DFT results

crystal, symmetry, system, functional, remark, result, experiment
Hf2SnSSe5, Cm, -, rVV10, -, atomic volume 25.9 Å³ per atom, -
Cs2LiBiCl6, Fm-3m, using the Cs2LiInCl6 cell parameters, hybrid DFT (HSE06), -, "theoretical direct gap Eg,dir 4.993 eV; Voigt–Reuss–Hill shear modulus 14.11 GPa; modulus of elasticity (Hill average) 36.59 GPa; elastic tensor component C11 48.15 GPa; elastic tensor component C12 20.95 GPa; elastic tensor component C44 14.45 GPa", -
omega-phase titanium, -, dilute solid solution of silicon, DFT (r2SCAN), it replaces Ti, dissolution energy from the elemental solute -1.20 eV; solution energy referenced to the solute chemical potential at saturation 0.94 eV; change in volume on solute incorporation -4.8 Å³ per solute atom, -
CrRhIr2, Amm2, -, DFT (r2SCAN), -, Rh-projected spin moment magnitude from a calculation with spin-orbit coupling 0.19 μB; Ir-projected spin moment magnitude from a calculation with spin-orbit coupling 0.17 μB; net spin moment with SOC 0.61 μB per formula unit, -
Mg2AuGe, Pmmn, -, DFT (r2SCAN), -, imaginary part of the interband dielectric function at 3 eV 6.5; imaginary part of the interband dielectric function at 5 eV 5.0, -
Ba2CeSbO6, C2/m, -, r2SCAN+U, -, Ce atomic magnetic moment μ(Ce) 0.93 μB, -
Hf3SiO8, I-42m, -, DFT (r2SCAN), -, EFG tensor eigenvalue Vzz for Si 2.14 ×10²¹ V/m²; electric field gradient asymmetry η at the silicon nucleus 0.00, -
CaPtSi2, P63/mmc, -, MACE-MPA-0 (machine-learned potential), -, elastic tensor component C44 36.67 GPa; Voigt-Reuss-Hill Poisson ratio ν_VRH 0.303; vL (polycrystal) 4.255 km s⁻¹; polycrystalline shear wave velocity 2.262 km s⁻¹; Debye temperature ΘD from the average sound velocity 284.0 K, -
ordered Y3GeTe0.5Se1.5, C2/m, -, hybrid DFT (HSE06), -, bandgap calculated with spin–orbit coupling (SOC) 0.00 eV, -
K2InP2S7, C2/m, -, r2SCAN+rVV10, -, magnitude of the In quadrupole coupling constant 127 MHz; max. NQR freq. (In) 20.9 MHz, -
Fr2LiMn3F12, R-3, -, r2SCAN+U, -, convex hull distance ΔE_hull 0.0 meV/atom; volumetric mass density 4.98 g/cm³; spin-orbit-corrected formation energy per atom -2.963 eV per atom, -
2H-copper aluminum dioxide, P63/mmc, "(10-10) biaxial strain, ε = +1.6%", DFT-LDA, without LO-TO splitting, highest Γ-point phonon frequency 840 cm⁻¹, "unstrained CuAlO2 (delafossite 3R, R-3m): highest zone-centre phonon = 773 cm⁻¹ (powder, 300 K, Raman spectroscopy)"
RbPbIO6, P6322, -, DFT (r2SCAN), -, Fröhlich α (electrons) 2.68; electron polaron binding energy 121 meV; m*_pol (electron) 0.97 m_0; average ħω_LO 45 meV, -
Mg2ZnSn, P4/mmm, -, DFT (r2SCAN), -, magnitude of the Zn quadrupole coupling constant 2.93 MHz; max. NQR freq. (Zn) 0.879 MHz; EFG tensor eigenvalue Vzz for Sn -10.6 ×10²¹ V/m²; electric field gradient asymmetry η at the tin nucleus 0.00, -
PdTe2Se4, Cmmm, -, r2SCAN+rVV10, -, second-order elastic constant C11 64.5 GPa; second-order elastic constant C12 26.5 GPa; second-order elastic constant C13 45.1 GPa; second-order elastic constant C22 89.4 GPa; second-order elastic constant C23 26.4 GPa; second-order elastic constant C33 75.1 GPa, -
InNbTeO5(TeO3), Pca21, -, DFT (r2SCAN), -, Fröhlich α (electrons) 4.12; electron polaron binding energy 207 meV; hole Fröhlich coupling constant 5.60; average ħω_LO 51 meV, -
alpha-La2WO6, -, "H interstitial defect, under the most favorable growth conditions for the defect", r2SCAN with HSE06 band edges, -, defect formation energy E^f for a mid-gap Fermi level -0.04 eV, -
TaAs6O12, R-3, -, DFT (r2SCAN), -, enthalpy of formation -1.53 eV per atom, -
Sc5HfC4, C2/m, -, DFT (r2SCAN), -, second-order elastic constant C46 -5.0 GPa, -
Au2Zn4Sn, P42/mnm, 119Sn Mössbauer parameters, DFT (r2SCAN), -, "δIS (Sn, rel. to CaSnO3 or SnO2) 2.97 mm/s; Sn quadrupole splitting -0.91 mm/s; EFG tensor eigenvalue Vzz for Sn 10.4 ×10²¹ V/m²; electric field gradient asymmetry η at the tin nucleus 0.57", -
Fe5Ir4, I4/mmm, -, DFT (r2SCAN), -, average Bader volume per Fe atom 10.4 Å^3; average Bader volume per Ir atom 16.7 Å^3, -
ScWN3, P21/m, "interstitial Sc, reservoirs: phases into which the host would decompose", r2SCAN with HSE06 band edges, further charges may be stable, defect formation energy E^f for a mid-gap Fermi level 0.41 eV, -
ordered AgAl0.5Ga0.5Se2, I-4, "(001) biaxial strain, ε = -0.8%", DFT (PBEsol), -, atomic volume 24.1 Å³ per atom, -
Zr2MoO6, P-1, 300 K, r2SCAN+U, -, median mean free path (MFP) of heat-conducting phonons 52 nm; v_median of heat-carrying phonons 4.2 km s⁻¹; κ-weighted median phonon relaxation time 11 ps, -